Computed values

When WC-type NbN [P-6m2] (at 1.5 GPa) is calculated with AM05 (remark: doubtful), the bare c-axis plasma frequency ω_p,c is 1.429 eV. Experimentally, NbN (Fm-3m) has a plasma energy of 7.17 eV (film, 295 K, Drude-Lorentz fit to published optical spectra).